First-principles data

[r2SCAN meta-GGA] In6SbO12 [R-3, rhombohedral], (0001) facet, 3 O termination above 3 O and 3 In: outer atoms move out from slab middle (O) = 0.00 Å
[r²SCAN+rVV10 shifted to the HSE06 gap] Cd3Te2O6Cl2 [C2/m, monoclinic]: refractive index at long wavelengths = 1.95, electronic permittivity = 3.80, refractive index at 589 nm = 2.00, birefringence at long wavelengths = 0.107, birefringence at 589 nm = 0.118, Abbe number = 25
[HSE06 hybrid DFT] IrRh2 [Pnma, orthorhombic]: calculated band gap = 0.00 eV
[r²SCAN with HSE06 band edges] ZnCaSrP2 [Cmc21, orthorhombic], Al_Zn defect: transition level above valence band (+1/0) = 0.97 eV, transition level below conduction band (+1/0) = 0.03 eV
[r2SCAN meta-GGA] Ge3SiO8 [P3221, trigonal] (remark: signs depend on the cell's orientation): ions' part of the Pockels coefficient (r11) = 0.16 pm/V, ions' part of the Pockels coefficient (r41) = -0.15 pm/V
[r²SCAN+rVV10] PtVHfS6 [P3m1, trigonal]: magnetic moment = 0.11 μB per atom
[HSE06 hybrid DFT] RbLiSnCl4 [P21/m]: calculated band gap = 4.42 eV
[r²SCAN with HSE06 band edges] cubic TaYBa2O6, K_Ba defect, at the chemical potential limit most favorable to the defect (remark: The perfect crystal gains by a distortion that a defect or a carrier set off in another calculation, so it is probably unstable at 0 K, and these numbers are for the undistorted form): formation energy with Fermi level at valence band top (charge -1) = 1.79 eV
[r2SCAN meta-GGA] Sn2Ag2Ba [I4/mmm, tetragonal]: colour CIELAB (L*) = 73, colour CIELAB (a*) = 0.00, colour CIELAB (b*) = -5, colour CIELAB (C*) = 5
[r2SCAN meta-GGA] largely disordered Ti3Ni/a-Al2O3 (remark: a learned potential made the glass; this method failed its lab check): effective work function = 3.856 eV
[r2SCAN meta-GGA] Ru2Sc2C3 [C2/m, monoclinic]: resistivity times mean free path along worst axis = 25.0 ×10⁻¹⁶ Ω m²
[r²SCAN+rVV10] ZrK2Br4Cl2 [C2/m, monoclinic]: volume = 30.3 Å³ per atom
[r2SCAN meta-GGA] Cu8Cs3Se6 [C2/m, monoclinic] (remark: metallic, and in good metals electrons carry most of the heat): bulk over shear modulus = 2.19, longitudinal sound speed = 3.21 km/s, transverse sound speed = 1.71 km/s, mean sound speed = 1.91 km/s, Debye temperature = 202 K, minimum lattice thermal conductivity = 0.46 W/(m K)
[r2SCAN meta-GGA] In11PtLa3 [P4/mmm, tetragonal]: resistivity times mean free path along worst axis = 36.6 ×10⁻¹⁶ Ω m²
[r2SCAN meta-GGA] CuHf2Si3 [Pmmn, orthorhombic]: density = 8.98 g/cm³, energy above competing phases = 11 meV/atom, cohesive energy = 5.70 eV/atom, states at Fermi level = 0.21 per eV per atom
[r2SCAN meta-GGA] Zn2HgCdS4 [I-4, tetragonal], v_Hg^0 defect, 32 atoms per supercell, pure elements as reference: formation energy = 3.03 eV
[r²SCAN+D3(BJ)] InGa2AlSb4 [P3m1] (remark: doubtful: the gap is so narrow that the bands may be inverted): hole mass (harmonic mean over directions) = 0.090 m_e
[r²SCAN+rVV10 with HSE06 band edges] AlCdAsSe [R3m, rhombohedral], v_Al defect (remark: further charges may be stable): unpaired electrons (charge +1) = 0.00, unpaired electrons (charge 0) = 1, unpaired electrons (charge -2) = 1, unpaired electrons (charge -3) = 0.00
[r2SCAN meta-GGA] Pr3Si2O8Cl [C2/c, monoclinic]: electronic permittivity = 3.52, ionic permittivity = 8.55, refractive index = 1.88, birefringence = 0.038, reflectance below the gap = 0.093, electronic polarisability = 22.0 Å³ per formula unit
[HSEsol] Zn2CdS2Se [P63mc, hexagonal], (10-10) facet, film thickness 6.8 Å: surface ionization energy = 6.46 eV
[r2SCAN meta-GGA] Ga3Au4Ba2Sb [P-4m2, tetragonal]: plasma frequency = 3.75 eV, rms Fermi velocity = 4.83 ×10⁵ m/s, resistivity times mean free path = 19.5 ×10⁻¹⁶ Ω m², lowest plasma frequency = 2.28 eV, highest plasma frequency = 4.30 eV, resistivity times mean free path along best axis = 14.9 ×10⁻¹⁶ Ω m²
[HSE06 hybrid DFT] 2H-WSe2, Ta_W–v_W (remark: Ta_W–v_W(-3) may not be converged): binding energy (positive if they attract) (Ta_W(-1) + v_W(-2) → Ta_W–v_W(-3)) = -0.44 eV
[r2SCAN meta-GGA] SnIr4Sr2As3 [P-4m2, tetragonal]: interband ε2 (3 eV) = 9.1, interband ε2 (5 eV) = 6.5
[HSE06 with spin–orbit coupling] ZnPbF6 [R-3, rhombohedral], free holes: highest power factor over relaxation time (300 K) = 38 ×10¹⁰ W/(m K² s), highest power factor over relaxation time (600 K) = 59 ×10¹⁰ W/(m K² s), highest power factor over relaxation time (900 K) = 64 ×10¹⁰ W/(m K² s)
[r²SCAN+rVV10 shifted to the HSE06 gap] C15H12Cl2O2 [P-1]: refractive index at 589 nm (at 56° from b) = 1.56, refractive index at 589 nm (at 27° from a) = 1.89, refractive index at 589 nm (at 42° from c) = 1.97
[HSEsol] lacunar spinel Mo4GaS8 [F-43m, cubic]: volume = 17.3 Å³ per atom; vs experimental value: volume 17.77 Å³/atom (diffraction)
[r²SCAN+D3(BJ)] Cd2CaBa7 [P1, triclinic]: volume = 49.9 Å³ per atom
[r2SCAN meta-GGA] SnInNi3S2 [R-3m, rhombohedral]: nearest neighbours (Ni–S) = 2.17 Å, nearest neighbours (Ni–Sn) = 2.70 Å, nearest neighbours (Ni–In) = 2.72 Å
[r²SCAN shifted to the HSE06 gap] fassinaite (Pb2CO6S2): refractive index at long wavelengths = 2.07, electronic permittivity = 4.29, refractive index at 589 nm = 2.14, birefringence at long wavelengths = 0.118, birefringence at 589 nm = 0.140, Abbe number = 23
[r²SCAN+rVV10] tetragonal BaWO4(101)/monoclinic Pb2O3(10-2): work of separation = 0.768 J/m², shortest distance across = 2.40 Å, interface dipole = -0.846 eV
[r2SCAN meta-GGA] SnHf3O8 [P2, monoclinic]: gap slope with pressure = 43.2 meV/GPa, calculated gap slope with log volume = -8.06 eV, calculated least direct gap slope with log volume = -7.72 eV, hydrostatic bulk modulus = 186 GPa
[r2SCAN meta-GGA] Ag5Mg5Sr2 [Pmmm, orthorhombic]: bulk modulus = 47 GPa